DFT results

hexagonal cadmium telluride by GGA-PBE -> bulk modulus 36 GPa [experimental value: CdTe (zincblende, F-43m): bulk modulus = 42 GPa (powder, high-pressure XRD)]
La3Lu4Th4 [I4/mmm] by r²SCAN -> bulk modulus 41 GPa
MgZn3O4 [Cm] by GGA-PBEsol -> bulk modulus 139 GPa
W3Mo2Re2C7 [C2, #5] by GGA-PBE -> bulk modulus 386 GPa
LiRhGa2 [Fm-3m] by GGA-PBEsol -> bulk modulus 124 GPa
Rb2VO2(AsO4) [P21, #4] by r²SCAN -> bulk modulus 18 GPa
TlLuMg3S5 [R3m, #160] by r2SCAN+rVV10 -> bulk modulus 58 GPa
SrYbSi2P4 [C2, #5] by r2SCAN+rVV10 -> bulk modulus 60 GPa